DFT results

Formula; Space group; Case; Theory; Result; observed
TiTaNbC3; P3m1; (11-20) face, film thickness 7.7 Å; r²SCAN; density of states within about 0.2 eV of the Fermi energy 0.359 states/eV per atom; -
hexagonal cadmium(II) telluride; P6_3mc; -; PW91; lowest optical phonon frequency at Γ (imaginary shown as negative) 27.90 1/cm; -
CaZnAs4; F222; -; r²SCAN; "crystallographic density D_x 4.39 g/cm³; decomposition energy (negative if stable) 93 meV/atom; cohesive energy of the solid 2.97 eV atom⁻¹"; -
KY5Ag4O10; R-3m; -; r²SCAN; "crystallographic density D_x 5.44 g/cm³; decomposition energy (negative if stable) 2 meV/atom"; -
Hg3I; I4/mmm; -; r²SCAN+rVV10; magnetic moment per atom 0.00 μ_B/atom; -
zirconium(IV) telluride; -; free-standing 2D crystal; PBE+D3(BJ); "unit-cell edge length a 3.891 Å; avg. NN distance r_NN 2.898 Å; geometric thickness (center to center of the outermost atoms) 3.662 Å"; -
ε-dititanium nitride; P4_2/mnm; -; r²SCAN; cell volume per atom 12.3 A^3/atom; volume = 12.37 Å³/atom (diffraction)
WZ aluminium arsenide; -; -; PBE; "Hill-averaged shear modulus G_H 38.59 GPa; Young's modulus (Voigt–Reuss–Hill average) 97.19 GPa; elastic constant C11 124.1 GPa; elastic constant C12 45.08 GPa; elastic constant C13 31.54 GPa; elastic constant C33 141.3 GPa"; AlAs (F-43m): shear modulus = 44 GPa, Young's modulus = 116 GPa
K7AuC58; P2/m; wavelength: 633, thickness: 10; r²SCAN; "redness (a*) 30; CIE b* 4; chroma √(a*² + b*²) 30; planar-surface α_s 59 %; T_vis (daylight, 10 nm thick film) 91 %; spectral width of the hyperbolic region 1.07 eV"; -
SrTa4O11; P6_322; -; r²SCAN+rVV10; cell volume per atom 13.0 A^3/atom; volume = 13.05 Å³/atom (295 K, diffraction)
actinium(III) oxide; P-3m1; -; r²SCAN; m_e* 0.34 m_0; -
YFeNiGeSi; Imm2; -; r²SCAN; E_f -0.64 eV atom⁻¹; -